Simulation summary

At the r2SCAN+rVV10 with HSE06 band edges level, a ZrSiS contact to monolayer PdSe₂ (remark: this method failed a lab check: a barrier's change between two contacts, against spectra) shows an n-type barrier height of 1.099 eV and a p-type barrier height of 1.146 eV.

At the SevenNet-l3i5 (machine-learned potential) level, ScCl₃ (P6₃/m) (remark: doubtful: it relaxed to a cell whose proportions differ from the given one's by over 8%) shows a bulk modulus B0 of 7 GPa.

At the r2SCAN meta-GGA level, Al₃Fe₄V₂ (P3̄m1) (remark: metallic, and in good metals electrons carry most of the heat) shows a K/μ of 1.54, a vl of 6.66 km s⁻¹, a shear-wave speed cs of 3.93 km s⁻¹, a Debye sound velocity vD of 4.36 km s⁻¹, a Debye temperature (ΘD) of 561 K and a κL,min of 1.5 W/m·K.

At the MACE-MPA-0 (machine-learned potential) level, CuPtCoTi (F4̄3m) shows an elastic tensor component C11 of 191.5 GPa, an elastic tensor component C12 of 210.2 GPa and an elastic tensor component C44 of 98.59 GPa.

At the r2SCAN meta-GGA level, amorphous iron-cobalt-zirconium (62 at.% Fe, 26 at.% Co and 12 at.% Zr) (remark: a learned potential made the glass) shows a mass density of 7.783 g/cm³, a mean coordination number of 12.675, a mean bond length of 2.649 Å and a formation energy of 0.024 eV/atom.

At the SevenNet-l3i5 (machine-learned potential) level, Al₂PtNb (P4/mmm) shows a lowest q = 0 optical phonon frequency ν_opt (minus sign if imaginary) of 97.45 cm-1.

According to r2SCAN meta-GGA, elpasolite GaKRb₂F₆ (Fm3̄m) has a Bader volume averaged over Rb sites of 26.3 Å³, a Bader volume averaged over K sites of 17.2 Å³, a Bader volume averaged over Ga sites of 6.4 Å³ and a Bader volume averaged over F sites of 15.6 Å³.

At the r2SCAN meta-GGA level, BaGeN₂ (I4̄2d) shows a distance to the convex hull of 60 meV/atom, a cohesive energy Ec of 4.50 eV/atom and a ρ of 6.26 g/cm³.

At the r2SCAN+rVV10 level, La₂CaBaTe₄ (P2/m) shows a centroid of the occupied Te 5s PDOS (EF = 0) of -12.02 eV, a 5p orbital population per Te atom (occupied states) of 4.9 and a centroid of the occupied Te 5p PDOS (EF = 0) of -3.74 eV.

According to r2SCAN+U, FeNaPO₄ (Pnma) (at a temperature of 300 K) has a κL along a of 2.5 W/m·K, a κph ∥ b of 4.4 W/m·K and a κ_lat (c axis) of 3.5 W/m·K.

At the GAM level, full-Heusler AuBa₂Sb shows a lowest q = 0 optical phonon frequency ν_opt (minus sign if imaginary) of 45.50 cm-1.

According to r2SCAN+rVV10, Rh(111) in contact with La₂SiO₅(100) (X1 oxyorthosilicate structure) (remark: this method failed a lab check: a work of adhesion's change between two substrates) has a work of separation of 1.18 J m-2, a work of adhesion (limited to the metal's work of cohesion) of 1.18 J m-2 and a θc of 124 °.

According to r2SCAN meta-GGA, CuPdLaGe₂ (P4/nmm) (remark: metallic, and in good metals electrons carry most of the heat) has a K/μ of 2.43, a vl of 4.59 km s⁻¹, a shear-wave speed cs of 2.37 km s⁻¹, a Debye sound velocity vD of 2.65 km s⁻¹, a Debye temperature (ΘD) of 296 K and a κL,min of 0.73 W/m·K.

At the PET-OMat-S (machine-learned potential) level, Pt₅Mn (Cmmm) (biaxially strained by +2% in the (010) plane) shows a volume per atom of 16 Å³/atom.

At the r2SCAN+rVV10 level, RbNa2Te4 (C2/c) shows a formation enthalpy of -0.7 eV/atom.

At the r2SCAN shifted to the HSE06 gap level, IrPb₃O₇ (Cmcm) shows a static refractive index n(0) of 3.97, a high-frequency relative permittivity of 15.8, a real refractive index (589 nm) of 2.63, a birefringence in the long-wavelength limit of 0.792, a 589 nm birefringence of 0.480 and a photon energy at which the direct absorption coefficient reaches 1 μm⁻¹ of 0.76 eV.

According to HSE06 hybrid DFT, NaCuHfS3 (Cmcm) has a theoretical Eg^dir of 1.61 eV, a theoretical band gap with SOC of 1.58 eV and a theoretical spin-orbit-corrected direct band-gap energy of 1.61 eV. Experimentally, NaCuHfS3 (Pnma) has a band gap of 1.5 eV (powder, diffuse reflectance).

According to r2SCAN meta-GGA, InZn₃Pd₆ (P2₁/m) has a magnetic moment of 0.0 μB/atom.

At the r2SCAN meta-GGA level, Ti₁₂Bi₁₅BaO₄₈ (P1) shows a distance to the convex hull of 11 meV/atom, a cohesive energy Ec of 5.34 eV/atom, a ρ of 7.76 g/cm³ and a formation energy E_f calculated with spin–orbit coupling (SOC) of -2.230 eV/atom.

At the r2SCAN meta-GGA level, CaAgO2 (Cmme) shows a reflectivity (450 nm) of 32 %, a reflectivity (550 nm) of 38 %, a reflectivity (633 nm) of 50 % and a reflectivity (650 nm) of 51 %.

According to r2SCAN meta-GGA, Y6TeO12 (R-3) has an αe of 2.53, an electron polaron binding energy Ep of 180 meV, an electron polaron mass of 1.5 m_e, a Fröhlich polaron coupling constant for holes of 5.61 and a ⟨ħω_LO⟩ of 69 meV.

At the r2SCAN meta-GGA level, P₂O₃F₄ (C2/c) shows a magnetic moment of 0.0 μB/atom.

According to PET-OMAD-S (machine-learned potential), the (112̄0) facet of VTa₂C₂ (R3̄m) (9.2 Å thick film) has a surface energy per unit area of 3.5 J m-2.

At the r2SCAN and r2SCAN+rVV10 level, Mo₂WTe₂Se₄ (P3m1) shows a maximum polar-mode LO frequency ωLO of 347 cm-1.

According to DFT (PBEsol), a neutral Te vacancy (site 1 of 2) in La6Bi2AsTe3 (P-1) (36-atom cell) has a DOS near EF (about ±0.4 eV) of 0.542 states/eV per atom.

According to r2SCAN meta-GGA, RhEuGe₃ (I4mm) has a fractional change in magnetic moment per fractional change in volume of 0.05 and a bulk modulus of elasticity of 95.8 GPa. As measured, RhEuGe3 (I4mm) has a bulk modulus of 73 GPa (powder, synchrotron XRD in helium).

At the r2SCAN with HSE06 band edges level, O vacancy in BaNb2O6 (Pbam) (site 4g at 0.09 0.35 0, in the growth that favours it most) (remark: further charges may be stable) shows a formation energy at the VBM for charge state +2 of -5.28 eV.

At the HSE06 hybrid DFT level, GaAl₂Zn₃Ir₆ (Immm) shows a theoretical bandgap of 0.0 eV.

At the r2SCAN meta-GGA level, RhHf₆Sb₂ (P6̄2m) shows an ε″ (interband, 0.5 eV) of 35, an ε″ (interband, 0.75 eV) of 34, an ε″ (interband, 1 eV) of 26, an ε″ (interband, 1.25 eV) of 26, an ε″ (interband, 1.5 eV) of 31 and an ε″ (interband, 2 eV) of 21.

At the HSE06 hybrid DFT level, BaPdUO6 (P-31c) shows a theoretical bandgap of 3.0 eV.

At the HSE06 hybrid DFT level, NaY2AgSe4 (P2/m) (at 2 GPa) shows a theoretical bandgap of 2.4 eV.

According to r2SCAN meta-GGA, gamma-brass In₄Au₉ has a mean atoms-in-molecules (AIM) charge on Au of -0.39 e and a mean atoms-in-molecules (AIM) charge on In of 0.87 e.